We ran HSE06 on MgZn3Te4 (space group Amm2) and found that its theoretical bandgap is 2.36 eV. Experimentally, MgZn3Te4 (alloy, F-43m) has a band gap of 2.4 eV (UV-vis-NIR transmittance).

When perovskite CoKF3 is calculated with HSE06+D3, the theoretical bandgap is 5.06 eV.

When PbMo(BO3)2 (space group R-3) is calculated with r²SCAN+U, the theoretical bandgap is 1.16 eV.

We ran PBEsol on Ga2Mn5Ge (space group I-4m2, No. 119) (+2% biaxial (001) strain at constant perpendicular cell length) (remark: not the ground state) and found that its theoretical bandgap is 0.00 eV.

When Al2CuAgO4 (space group P-6m2, No. 187) is calculated with DD-RSH-CAM with spin-orbit coupling, the theoretical bandgap is 3.10 eV.

When BiAsO3 (space group P21/c, No. 14) is calculated with DD-RSH-CAM with spin-orbit coupling, the theoretical bandgap is 4.14 eV.

We ran r²SCAN on PbP2N4 (space group P63, No. 173) and found that its theoretical bandgap is 3.36 eV.

When Sb2Si3O9 (space group P63/m) is calculated with HSE06+D3, the theoretical bandgap is 5.53 eV.